Simulation summary

1. 3R-AgInO2: the RPA on formation and cohesion (on r²SCAN's orbitals) cohesive energy by the RPA 3.77 eV per atom
2. MnGaGe in P4/nmm: the RPA on formation and cohesion (on r²SCAN's orbitals) cohesive energy by the RPA 3.16 eV per atom
3. Sr(OH)Cl in P63mc: the RPA on formation and cohesion (on r²SCAN's orbitals) cohesive energy by the RPA 4.22 eV per atom, formation energy by the RPA -2.35 eV per atom
4. YZnSn2 in P4/nmm: the RPA on formation and cohesion (on r²SCAN's orbitals) cohesive energy by the RPA 3.54 eV per atom
5. Ba3SnO in P63/mmc: the RPA on formation and cohesion (on r²SCAN's orbitals) cohesive energy by the RPA 3.82 eV per atom
6. SrPtAs in P63/mmc: the RPA on formation and cohesion (on r²SCAN's orbitals) cohesive energy by the RPA 4.38 eV per atom
7. LiCaN in Pnma: the RPA on formation and cohesion (on r²SCAN's orbitals) cohesive energy by the RPA 3.30 eV per atom, formation energy by the RPA -0.714 eV per atom [measured: formation enthalpy -217 kJ/mol (powder, high-temperature oxide melt drop solution calorimetry)]